| compound | symmetry | system | experimental value | functional | remark | result |
|---|---|---|---|---|---|---|
| La₂ZnIrO₆(010) surface | P2₁/c | 5.7 Å film | - | r²SCAN+D3(BJ) | - | surface ionization potential (IP) 4.82 eV |
| RhIr₂Pt₆ | Fmmm | - | - | r²SCAN | - | Bader volume averaged over Rh sites 13.1 Å³; Bader volume averaged over Ir sites 14.7 Å³; Bader volume averaged over Pt sites 15.3 Å³ |
| Ti2WMoS2Se6 | Pmm2 | - | - | vdW-DF-cx | - | calculated energy gap 0.00 eV |
| SrYAg₂ | Amm2 | - | - | r²SCAN | - | resistivity–mean free path product along the worst axis 28.7 ×10⁻¹⁶ Ω m² |
| ordered Au₃In₀.₇₅Al₀.₂₅ | P4/mmm | - | - | r²SCAN | - | average interband dielectric loss factor ε″ over the 800–2500 nm band 12 |
| ordered Rb₀.₅K₀.₅MgAs | P4mm | - | - | HSE | - | calculated smallest valence-to-conduction band gap at the same k-point 1.902 eV |
| C10H6N2O4 | P-1 | - | - | HSE06+D3(BJ) | - | calculated energy gap 3.01 eV |
| La₄Pt₂Au₅ | P2/m | - | - | r²SCAN | - | absorptive part of the interband relative permittivity at 0.5 eV 63; absorptive part of the interband relative permittivity at 0.75 eV 42; absorptive part of the interband relative permittivity at 1 eV 29; absorptive part of the interband relative permittivity at 1.25 eV 21; absorptive part of the interband relative permittivity at 1.5 eV 15; absorptive part of the interband relative permittivity at 2 eV 12 |
| AgAl2Te3I | Cm | - | - | r²SCAN+rVV10 shifted to the HSE06 gap | - | static index of refraction (electronic only) 2.52; high-frequency dielectric constant 6.33; real part of the complex refractive index at 589 nm 2.74; birefringence in the long-wavelength limit 0.027; birefringence value (Δn) at λ = 589 nm 0.047; energy at which direct absorption first reaches 1 per micrometre 2.46 eV |
| BaPtF | R-3m | at 600 K | - | r²SCAN | - | v_median of heat carriers along the axis of smallest κ 1.4 km s⁻¹; median relaxation time τ of the heat carriers in the most thermally resistive direction 19 ps |
| Cu6GaO8Cl | Fm-3m | - | - | r²SCAN | - | energy above the convex hull 0.0 meV atom⁻¹; cohesive energy of the solid 4.10 eV per atom; ρ 5.65 g/cc |
| Ca₄Ni₃PtGa₂ | Cm | - | - | GGA-PBEsol | - | density of states within about 0.4 eV of the Fermi energy 0.548 states/eV per atom; Hill-averaged shear modulus G_H 33.52 GPa; modulus of elasticity (Hill average) 86.82 GPa; maximum zone-centre vibrational frequency of the computational cell 246.4 cm-1; ΔH_mix relative to Ca₂Ni₂Ga (Immm) and Ca₂Pt₂Ga (Immm) -5.698 meV atom⁻¹; Poisson's ratio (Voigt–Reuss–Hill average) 0.295 |
| vertical SrFI/MoSe₂ heterostructure of monolayers | - | - | - | r²SCAN+rVV10 with HSE06 band edges | - | conduction band step from MoSe₂ to SrFI 2.01 eV |
| Cs4SnBr6 | R-3c | - | - | r²SCAN+rVV10 shifted to the HSE06 gap | - | static index of refraction (electronic only) 1.83; high-frequency dielectric constant 3.34; real part of the complex refractive index at 589 nm 1.89; birefringence in the long-wavelength limit 0.010; birefringence value (Δn) at λ = 589 nm 0.011; Abbe number 18 |
| LuAgTe2 | P3m1 | - | - | HSE | - | calculated direct band gap 2.46 eV |
| Ag₂PbIrBr₈ | P2/m | - | - | r²SCAN+rVV10 | - | NN Ir–Br separation 2.46 Å; NN Ag–Br separation 2.74 Å; NN Pb–Br separation 3.01 Å |
| junction between MgS₀.₈₁₂₅Se₀.₁₈₇₅ and Hg₀.₁₈₇₅Zn₀.₈₁₂₅S, coherently strained to (001)-oriented ZnSe | - | - | - | HSE06+SOC | - | conduction band step from MgS₀.₈₁₂₅Se₀.₁₈₇₅ to Hg₀.₁₈₇₅Zn₀.₈₁₂₅S -0.867 eV; valence band step from Hg₀.₁₈₇₅Zn₀.₈₁₂₅S to MgS₀.₈₁₂₅Se₀.₁₈₇₅ -0.906 eV; calculated band gap E_g of MgS₀.₈₁₂₅Se₀.₁₈₇₅ 4.103 eV; calculated band gap E_g of Hg₀.₁₈₇₅Zn₀.₈₁₂₅S 2.331 eV |
| Ca₂Bi₁₀O₁₇ | P1 | - | - | r²SCAN+rVV10 | - | elastic constant C24 2.5 GPa; elastic constant C25 2.1 GPa; elastic constant C26 7.5 GPa; elastic constant C34 -1.3 GPa; elastic constant C35 3.3 GPa; elastic constant C36 -2.1 GPa |
| O-form P₂O₅ | - | - | - | r²SCAN | - | electric field gradient V_zz at P -6.43 ×10²¹ V/m²; P quadrupolar asymmetry parameter η_Q 0.25 |
| V₂WRu | P4/mmm | - | - | r²SCAN | - | mean atoms-in-molecules (AIM) charge on V 0.94 e; mean atoms-in-molecules (AIM) charge on W -0.62 e; mean atoms-in-molecules (AIM) charge on Ru -1.26 e |
| stillwellite-type NdSiBO₅ | P3₁ | - | - | Boltzmann equation in r²SCAN | - | proportion of κ_L due to wave-like phonon tunnelling at 300 K (Boltzmann equation, r2SCAN) 8.09 %; lattice thermal conductivity anisotropy ratio κ_max/κ_min at 300 K (BTE, r2SCAN) 1.62; smallest principal value of the lattice thermal conductivity tensor at 300 K calculated with the r²SCAN functional 3.79 W/(m·K); mean relative spectral width of the phonon modes at 300 K from Boltzmann transport theory at the r²SCAN level 1.52 %; isotropic average of the lattice thermal conductivity tensor at 300 K (Boltzmann transport, r2SCAN meta-GGA) 4.57 W/(m·K) |
| In2Ga3Sn2 | P-1 | - | - | r²SCAN | - | electric field gradient V_zz at In 8.49 ×10²¹ V/m²; In quadrupolar asymmetry parameter η_Q 0.35; magnitude of the In quadrupole coupling constant 158 MHz; highest ν_NQR(In) 26.1 MHz; electric field gradient V_zz at Sn -4.46 ×10²¹ V/m²; Sn quadrupolar asymmetry parameter η_Q 0.17 |
| Ca₆₀Al₂₀Ga₂₀ amorphous alloy | - | - | - | r²SCAN | a learned potential made the glass | specific heat capacity in the harmonic approximation at 500 K 0.566 J/g·K; specific heat capacity in the harmonic approximation at 600 K 0.568 J/g·K |
| CuV₂O₆ | P-1 | - | ordered moment 0.7 μB (triclinic, for Cu, 0 K, powder neutron diffraction with NMR extrapolation) | M05 | - | highest spin magnetic moment among all atomic sites 0.694 μB |
| Na3LiH4S4 | P1 | - | - | DD-PBE0 | - | calculated energy gap 6.07 eV |
| Cr2Ni9As | P-1 | - | - | r²SCAN | - | density of states at the Fermi energy 1.08 per eV per atom |
| CaMnFeF6 | P42nm | at 300 K | - | r²SCAN+U | - | size of cubic forces relative to harmonic forces in per cent for classical thermal motion 24; percentage of the inverse lifetime of heat-carrying phonons due to four-phonon collisions 22; percentage contribution of tunneling to thermal conductivity 23 |
| chalcopyrite In₀.₅Al₀.₅As | - | In 3d5/2 level | - | HSE | - | E_B measured from E_VBM 441.12 eV |
| AgRuO₃(0001) surface | R-3 | top layer Ag, then 3 O | - | r²SCAN | - | outward displacement of the outermost Ag atoms relative to the slab centre -0.36 Å |
| RbGaBiH | P3m1 | - | - | r²SCAN+rVV10 | - | energy above the convex hull 0.0 meV atom⁻¹; cohesive energy of the solid 2.53 eV per atom; ρ 5.60 g/cc; SOC-corrected formation energy -0.332 eV per atom |
| KGeO₆I | P312 | +2.4% uniaxial strain along [1-100] | - | HSE | - | calculated smallest valence-to-conduction band gap at the same k-point 4.711 eV; strain-induced change in total energy 4.235 meV atom⁻¹; uniaxial stress (tension positive) 3.863 GPa |
| Al2TeO6 | P-31m | +3% biaxial strain in the (11-20) plane | - | HSE03 | - | calculated energy gap 3.02 eV |